DFT results

Experimentally, AlO(OH) (Pnma) has a shear modulus of 117.2 GPa (by Brillouin spectroscopy, on a single crystal). We ran BEEF-vdW on diaspore (AlO(OH)) and found that its isotropic shear modulus is 104 GPa, its isotropic Young's modulus is 248 GPa, its isotropic Poisson's ratio is 0.188, its elastic constant C11 is 280 GPa, its elastic constant C12 is 90.3 GPa and its elastic constant C13 is 55.7 GPa.